DFT results

Compound, Space group, Case, Functional, Direction-averaged CLTE at 300 K [ppm/K], Mean Gruneisen parameter ⟨γ⟩ (300 K), Heat capacity at constant pressure (300 K) [J/(mol K)], 298.15 K entropy [J/(mol K)], observed
Si-I, -, -, PET-OMAD-S (machine-learned potential), 2.056, 0.327, 20.10, 20.09, "linear thermal expansion coefficient 2.6 10⁻⁶/K (diamond cubic, 300 K), Grüneisen parameter 0.466 (295 K, from compiled thermal expansion), heat capacity 20 J/(mol K) (cubic, single crystal), standard entropy 18.72 J/(mol K) (A4, 298 K)"
ordered BaTe0.75Se0.25, No. 221, -, PBEsol, 15.85, 1.575, 50.28, 99.24, -
ordered Sc0.75In0.25N, No. 221, -, PET-OMAD-S (machine-learned potential), 9.031, 1.867, 39.90, 36.18, -
rocksalt NaBr, -, -, PBEsol, 40.46, 1.687, 51.58, 86.34, "linear thermal expansion coefficient 41.9 10⁻⁶/K (295 K, compiled room-temperature measurements), Grüneisen parameter 1.72 (NaCl structure, 298 K, thermal expansion data), heat capacity 51.4 J/(mol K) (298.15 K, evaluated compilation), standard entropy 86.8 J/(mol K) (298.15 K, evaluated compilation)"
rocksalt BaS, No. 225, -, PET-OMAD-S (machine-learned potential), 12.92, 1.364, 48.92, 80.76, "linear thermal expansion coefficient 12 10⁻⁶/K (cubic, 298 to 1273 K), heat capacity 49.4 J/(mol K) (298.15 K, evaluated compilation), standard entropy 78.2 J/(mol K) (298.15 K, evaluated compilation)"
Cr, Im-3m, at 8 GPa, PET-OMAD-S (machine-learned potential), 8.068, 2.041, 22.14, 21.65, "Cr (Im-3m) at ambient pressure: linear thermal expansion coefficient 6.2 10⁻⁶/K (273 to 373 K), Grüneisen parameter 0.9 (298 K, heat capacity taken from Debye model, expansion and bulk modulus), heat capacity 23.9 J/(mol K) (300 K), standard entropy 23.77 J/(mol K)"
SrCa2NSb, No. 123, -, PET-OMAD-S (machine-learned potential), 14.63, 1.524, 117.30, 168.25, -
rocksalt KF, -, -, PET-OMAD-S (machine-learned potential), 38.35, 1.721, 50.22, 68.36, "linear thermal expansion coefficient 31.4 10⁻⁶/K (cubic), Grüneisen parameter 1.45 (298 K, thermal expansion), heat capacity 11.73 cal/(mol K) (298 K), standard entropy 66.55 J/(mol K) (298 K)"